Simulation summary

When NbS [P-6m2] (-0.75% axial strain in the [1-100] direction) is calculated with PBEsol+DMFT, the Sommerfeld constant is 3.644 mJ/(mol K²).
When Zn2Pt2MgY [P-3m1] is calculated with DFT-r2SCAN, the ΔE_hull is 7 meV atom⁻¹, the atomization energy per atom is 4.21 eV per atom, the DOS at E_F is 0.35 per eV per atom, the unrenormalized Sommerfeld coefficient γ_0 is 4.92 mJ/(mol K²), the density ρ is 9.80 g cm⁻³ and the energy of formation including the spin-orbit interaction is -0.830 eV per atom.
When NiMnP4 [P2/m] is calculated with DFT-r2SCAN, the ΔE_hull is 15 meV atom⁻¹, the atomization energy per atom is 3.99 eV per atom, the DOS at E_F is 0.10 per eV per atom, the unrenormalized Sommerfeld coefficient γ_0 is 1.44 mJ/(mol K²) and the density ρ is 5.02 g cm⁻³.
When Nb2TiAs [I-4] is calculated with PBEsol+DMFT, the Sommerfeld constant is 7.812 mJ/(mol K²).
When V3MoGa2C2 [P3m1] is calculated with DFT-r2SCAN, the ΔE_hull is 25 meV atom⁻¹, the atomization energy per atom is 5.54 eV per atom, the DOS at E_F is 0.52 per eV per atom, the unrenormalized Sommerfeld coefficient γ_0 is 9.84 mJ/(mol K²) and the density ρ is 7.05 g cm⁻³.
When SrMnGa2O6 [C2/c] is calculated with PET-OMat, harmonic, on a structure that the potential relaxed and DFT didn't, the upper-to-lower edge frequency ratio of the lowest phonon band gap (machine-learning potential, 1 if no gap) is 1.04, the zero-point vibrational energy (ZPVE) from a machine-learning interatomic potential is 65.0 meV atom⁻¹ and the vibrational entropy at 298 K by a learned potential is 200 J/(mol K).
When V2MoS6 [R-3] is calculated with PBEsol+DMFT, the Sommerfeld constant is 20.115 mJ/(mol K²).
We ran DFT-r2SCAN on β-cristobalite SiO2 [I-42d] and found that its lowest zone-centre optic mode frequency (negative when imaginary) is 140.1 cm-1, its linear CTE α_avg (300 K) is 9.932 ×10⁻⁶ K⁻¹, its CTE perpendicular to c at 300 K is 15.78 ×10⁻⁶ K⁻¹, its α_c at 300 K is -1.773 ×10⁻⁶ K⁻¹, its Grüneisen coefficient at a temperature of 300 K is 0.417 and its heat capacity at 300 K under constant pressure is 44.31 J/(mol K). Experiment gives SiO2 (alpha-quartz, P3121) a Grüneisen parameter of 0.703 (298 K). Experiment gives SiO2 (amorphous, silica glass) a linear thermal expansion coefficient of 0.55 10⁻⁶/K. Experiment gives SiO2 (cristobalite) a heat capacity of 10.56 cal/(mol K) (300 K). Experiment gives SiO2 (low quartz, P3121) a linear thermal expansion coefficient of 14 10⁻⁶/K (along c, 273 to 833 K). Experiment gives SiO2 (quartz, P3121) a linear thermal expansion coefficient of 14.6 10⁻⁶/K (in the basal plane, 273 to 373 K).
When HfTi5C6 [C2/m] is calculated with DFT-r2SCAN, the ΔE_hull is 30 meV atom⁻¹, the atomization energy per atom is 7.26 eV per atom, the DOS at E_F is 0.13 per eV per atom, the unrenormalized Sommerfeld coefficient γ_0 is 3.6 mJ/(mol K²), the density ρ is 6.42 g cm⁻³ and the energy of formation including the spin-orbit interaction is -0.968 eV per atom.
We ran r2SCAN+rVV10, harmonic, at constant volume on Ag2SiTe3 [Imm2] and found that its constant-volume heat capacity at 298 K (r2SCAN, harmonic approximation) is 142.8 J/(mol K).
When SrAl2S4 [I422] is calculated with PET-OMAD-S (machine-learned potential), the S(298.15 K) is 197.82 J/(mol K).
We ran DFT-r2SCAN on Ru6Mn5Si [Immm] and found that its ΔE_hull is 4 meV atom⁻¹, its atomization energy per atom is 5.15 eV per atom, its DOS at E_F is 0.58 per eV per atom, its unrenormalized Sommerfeld coefficient γ_0 is 16.6 mJ/(mol K²) and its density ρ is 9.54 g cm⁻³.
We ran DFT-r2SCAN on Al3Nb3N [Fd-3m] and found that its ΔE_hull is 42 meV atom⁻¹, its atomization energy per atom is 5.70 eV per atom, its DOS at E_F is 0.45 per eV per atom, its unrenormalized Sommerfeld coefficient γ_0 is 7.35 mJ/(mol K²) and its density ρ is 6.19 g cm⁻³.
We ran PBEsol+DMFT on HfCo2Ga [Fm-3m] (-3% uniaxial strain along [111], other dimensions held) and found that its Sommerfeld constant is 23.028 mJ/(mol K²).
We ran PBEsol+DMFT on NiPtGe [P4/nmm] and found that its Sommerfeld constant is 0.939 mJ/(mol K²).
We ran PBEsol+DMFT at 600 K with a fixed double counting, paramagnetic on kotulskite (PdTe) and found that its E_g (DMFT, paramagnetic) is 0.0 eV, its DMFT mass enhancement 1/Z is 1.03, its electronic specific heat coefficient γ per formula unit from dynamical mean-field theory is 2.7 mJ/(mol K²), its maximum instantaneous local moment along a single axis (DMFT) is 0.75 μ_B and its largest long-time local moment (z component, paramagnetic DMFT) is 0.03 μ_B. When it is measured, the band gap is 0 eV (a metal, no gap) and the Sommerfeld coefficient is 6.3 mJ/(mol K²) (below 10 K, from the heat capacity, on a polycrystal).
When MnLaF5 [C2/c] is calculated with r2SCAN+U, the heat capacity C_v at 50 K is 45.5 J/(mol K), the heat capacity C_v at 100 K is 93.1 J/(mol K), the heat capacity C_v at 200 K is 139.3 J/(mol K), the heat capacity C_v at 298 K is 156.1 J/(mol K), the heat capacity C_v at 600 K is 169.4 J/(mol K) and the heat capacity C_v at 1000 K is 172.9 J/(mol K).
We ran r2SCAN+U on SnNiF4 [P-1] and found that its heat capacity C_v at 50 K is 29.4 J/(mol K), its heat capacity C_v at 100 K is 70.2 J/(mol K), its heat capacity C_v at 200 K is 115.2 J/(mol K), its heat capacity C_v at 298 K is 131.4 J/(mol K), its heat capacity C_v at 600 K is 144.6 J/(mol K) and its heat capacity C_v at 1000 K is 147.6 J/(mol K).
We ran DFT-r2SCAN on Ru2TaSc [Pmma] and found that its ΔE_hull is 23 meV atom⁻¹, its atomization energy per atom is 6.80 eV per atom, its DOS at E_F is 0.22 per eV per atom, its unrenormalized Sommerfeld coefficient γ_0 is 2.08 mJ/(mol K²), its density ρ is 11.1 g cm⁻³ and its energy of formation including the spin-orbit interaction is -0.661 eV per atom.
We ran harmonic phonons (r2SCAN, with PBEsol+U's Born charges) on zircon-type VGdO4 and found that its upper-to-lower edge frequency ratio of the lowest phonon band gap (r2SCAN, 1 if no gap) is 1.52, its r2SCAN ZPE is 70.4 meV atom⁻¹, its lattice vibrational entropy (r2SCAN, T = 298 K) is 123.6 J/(mol K) and its constant-volume heat capacity at 298 K (r2SCAN, harmonic approximation) is 111.6 J/(mol K). Experiment gives VGdO4 (zircon type, I41/amd) a heat capacity of 136.27 J/(mol K) (single crystal, 330 K, Nd-doped).
When NaN3 [Pnnm] is calculated with r2SCAN, quasi-harmonic to first order, at constant pressure, with the electrons' part, if any, the heat capacity at constant pressure at 300 K (r2SCAN) is 74.4 J/(mol K). As measured, NaN3 (R-3m) has a heat capacity of 80 J/(mol K) (298 K).
When CuRh2W [Pmmm] is calculated with PBEsol+DMFT, the Sommerfeld constant is 5.216 mJ/(mol K²).
We ran r2SCAN+DMFT at 600 K with a fixed double counting on Ti4Ge3Si [P21/m] and found that its proportion of states on the magnetic ions at the poorer edge of the DMFT band gap, defined as 0 if the gap is absent or set by a broad band is 0.00 % and its electronic heat capacity coefficient by DMFT is 4.72 mJ/(mol K²).
We ran DFT-r2SCAN on Ag3TiS4 [I-42m] and found that its ΔE_hull is 67 meV atom⁻¹, its atomization energy per atom is 3.71 eV per atom, its DOS at E_F is 0.72 per eV per atom, its unrenormalized Sommerfeld coefficient γ_0 is 13.68 mJ/(mol K²) and its density ρ is 4.56 g cm⁻³.